DFT results

[an estimate of Ce³⁺'s light (PBEsol ΔSCF and a learned potential's force constants, scaled to measurement)] Li₂LaAlO₄ (space group I-42m): estimated Ce³⁺ 5d→4f emission energy = 3.14 eV
[r2SCAN] NaMgBO3 (space group C2/c): C11 = 265 GPa, C12 = 87.8 GPa, C13 = 36.8 GPa, C22 = 312 GPa, C23 = 36.0 GPa, C33 = 183 GPa